DFT results

crystal, space group, case, method, remark, highest zone-center phonon [cm⁻¹], lab value
Zn3InFeO6, R3m, -, PET-OMat-S (machine-learned potential), without LO-TO splitting, 592, -
ScIn3BN5, R3m, -, HSE06 hybrid DFT, without LO-TO splitting, 1195, -
CsH2I, Pmmn, -, r2SCAN meta-GGA, without LO-TO splitting, 4347, -
C2 Ge3 La2 Si1 W4, I4mm, +0.8% axial strain in the [110] direction, r2SCAN meta-GGA, without LO-TO splitting, 733, -
HfZrRu2Bi2, P-4m2, -, GGA-PBEsol, without LO-TO splitting, 193, -
Ho2SiO4Se, Pbcm, -, r2SCAN meta-GGA, without LO-TO splitting, 980, -
Ca3PI3, Pm, on the lattice of Cd3PI3, r2SCAN meta-GGA, without LO-TO splitting, 332, -
B2 Co1 Ga1 O6, R-3, -, r2SCAN+U, without LO-TO splitting, 1272, -
3C-SiC, F-43m, -, "PET-OMAD, harmonic, on a structure that the potential relaxed and DFT didn't", without LO-TO splitting, 782, "highest zone-centre phonon 797.5 cm⁻¹ (3C (zinc blende), 292 K, FTIR reflectance)"
A15 V3Pd, Pm-3n, -, optPBE-vdW, without LO-TO splitting, 256, -
K2 O3 Pb1, Cmc21, -, r2SCAN meta-GGA, without LO-TO splitting, 595, -
InGa5P3Sb3, P3m1, at 2 GPa, GGA-PBEsol, without LO-TO splitting, 360, -
MoFeCoSi, F-43m, -, GGA-PBEsol, without LO-TO splitting, 300, -
Ba2 O6 Sb1 Tl1, I4/m, -, PET-OMAD-S (machine-learned potential), without LO-TO splitting, 665, -
C1 Ga1 W2, R3m, -, GGA-PBEsol, without LO-TO splitting, 691, -
Zn5S3Te2, C2, "+3% uniaxial strain along [010], other dimensions held", HSE06 hybrid DFT, without LO-TO splitting, 291, -